Simulation summary

Ca2Fe3RhAs4 (P4_2/mcm)
functional: r2SCAN
remark: the magnetic order is undecided
net spin moment: 0.27 μB per atom

CaYCrTcO6 (P2_1)
functional: r2SCAN+U
net spin moment: 0.00 μB per atom

Hf3ZnO (Cmcm)
functional: r2SCAN
net spin moment: 0.00 μB per atom

LaCo4Zn (Cmmm)
functional: r2SCAN
net spin moment: 0.00 μB per atom

Ba2BiFeS5 (Pnma)
functional: AM05
remark: in its own antiferromagnetic order
net spin moment: 0.00 μB per atom

Eu2GdOsO6 (R-3)
functional: r2SCAN
net spin moment: 1.80 μB per atom

Mn2CoSn (F-43m), -2% biaxial strain in the (111) plane
functional: AM05
remark: doubtful: the run may have ended in a false, metastable or unconverged electronic or spin state
net spin moment: 1.89 μB per atom
observed: unstrained Mn2CoSn (F-43m): saturation moment per atom 0.745 μB (polycrystal, 5 K, SQUID)

KPuVO5 (C2/c)
functional: r2SCAN
net spin moment: 0.50 μB per atom

ordered Ta0.25Nb0.75Te2 (P-6m2)
functional: r2SCAN+rVV10
net spin moment: 0.01 μB per atom

Bi3SbSe6 (R-3m)
functional: r2SCAN+rVV10
net spin moment: 0.00 μB per atom

LiCuF5 (C2/c)
functional: r2SCAN
net spin moment: 0.00 μB per atom

Fe2CoPdNi4 (Pmma), 2 + 2 superlattice
functional: PBEsol
net spin moment: 1.29 μB per atom

BiHg3Se4I (P63mc)
functional: r2SCAN
net spin moment: 0.00 μB per atom

Al4TiO8 (C2/m)
functional: r2SCANh
net spin moment: 0.00 μB per atom

Y2Ru3Ga (P6_3/mmc)
functional: r2SCAN
net spin moment: 0.36 μB per atom

SrMnGaP (P4/nmm)
functional: r2SCAN+rVV10
net spin moment: 0.00 μB per atom

CuZnS2O8 (C2/m), +1.5% (001) biaxial strain
functional: HSE06
net spin moment: 0.08 μB per atom

Cu6Sn (R-3m)
functional: r2SCAN
net spin moment: 0.00 μB per atom

ordered GaSe0.75S0.25 (P2_1/m)
functional: r2SCAN+rVV10
net spin moment: 0.00 μB per atom

Be2AlVO6 (Cm)
functional: r2SCAN
net spin moment: 0.00 μB per atom

SrRuO4 (P2/c)
functional: r2SCAN
net spin moment: 0.00 μB per atom

NaAgFeCl4 (I212121)
functional: r2SCAN+U
net spin moment: 0.00 μB per atom

Li6Zn13O16 (P-43n)
functional: r2SCAN
net spin moment: 0.00 μB per atom

PbFe4As10O22 (P-1)
functional: r2SCAN+U+rVV10
net spin moment: 0.00 μB per atom